DFT results

ScTi₂Zn₃ (P4/mmm, tetragonal) was studied in r²SCAN, where its shear modulus equals 53.3 GPa, its Young's modulus equals 137 GPa, its Poisson ratio equals 0.28, its density equals 5.70 g/cm³, its hydrostatic bulk modulus equals 104 GPa and its universal anisotropy index equals 3.3.
Within r²SCAN, BaO₅PtSm₂ (P4/mbm, tetragonal) is found to have a mean electron mass of 0.85 m_e.
PPtTm (P-6m2, hexagonal) was studied in r²SCAN, where its states at the Fermi level equals 0.33 per eV per atom.
Within r²SCAN+U shifted to the HSE06 gap, AuCrF₆ (R-3, rhombohedral) is found to have a calculated onset above band gap of 0.04 eV, an onset of direct absorption at 10 per μm of 2.37 eV, a direct absorption at 589 nm of 0.00 per μm and an efficiency of an ideal solar cell 0.5 μm thick by direct absorption of 13.3 %.
Within r²SCAN, TaW₅ (Cmmm, orthorhombic) (3 GPa) is found to have a volume of 16.0 Å³/atom.
As₂Mn₂Sr (P-3m1, trigonal) was studied in rVV10, where its spin moment of Mn equals 3.47 μB. When As2Mn2Sr (P-3m1) is measured, the ordered moment is 3.6 μB (trigonal CaAl2Si2-type, for Mn, neutron diffraction).
NiPSe3 (C2/m) (at 600 K) was studied in r²SCAN+rVV10, where its median speed (heat carriers along the worst direction) equals 1.5 km/s and its median lifetime (heat carriers along the worst direction) equals 27 ps.
Cd₃O₇Zn₄ (R3m, rhombohedral) was studied in HSE06, where its volume equals 13.7 Å³/atom.
AgBaSn₃ (I4mm, tetragonal) was studied in HSE06, where its volume equals 29.0 Å³/atom.
BrEuH (P4/nmm, tetragonal) was studied in r²SCAN, where its mean phonon frequency (Eu) equals 86 cm-1, its mean phonon frequency (H) equals 860 cm-1 and its mean phonon frequency (Br) equals 102 cm-1.
AgBrCl₃In (P1, triclinic) was studied in GGA-PBEsol, where its volume equals 31.3 Å³/atom.
B₂CrF₈ (C2/c, monoclinic) was studied in HSE06, where its electronic permittivity equals 1.87, its refractive index equals 1.37, its birefringence equals 0.032, its reflectance below the gap equals 0.024 and its electronic polarisability equals 7.18 Å³ per formula unit.
MgZnTe2 (Pmn21) (at 300 K) was studied in r²SCAN+rVV10, where its lattice thermal conductivity equals 9.3 W/(m K), its isotopically pure lattice thermal conductivity equals 9.6 W/(m K), its lattice thermal conductivity in 100 nm grains equals 4.1 W/(m K), its lattice thermal diffusivity equals 7.3 mm²/s, its isochoric heat capacity equals 1.28 MJ/(m³ K) and its heat capacity weighted anharmonic linewidth percent of frequency equals 1.0.
thortveitite-type O₇Sc₂Si₂ was studied in HSE06, where its bulk modulus in HSE06 equals 174 GPa, its shear modulus in HSE06 equals 80 GPa and its Young's modulus in HSE06 equals 207 GPa. Experimentally, it has a Young's modulus of 229 GPa (beta (type C), ceramic, 300 K, nanoindentation).
BaO₆SrTeZn (F-43m, cubic) was studied in r²SCAN, where its lowest optical phonon at the zone centre (negative if imaginary) equals -59.16 cm⁻¹.
Within r²SCAN, the (110) surface of ZrNi4Sn (F-43m) (ending in half a plane of Ni over ZrNi2Sn) is found to have a tensile surface stress averaged over directions of 2.2 N/m.